Laves phase U2Fe3Ge: theory against experiment

Net moment
- calculated, r2SCAN: 0.332 μB/atom
- experiment: 0.1667 μB (saturation moment per atom, 2 K, magnetisation)
- experiment: 0.15 μB/atom (roughly, at 10 K, by magnetisation measurements, on a single crystal)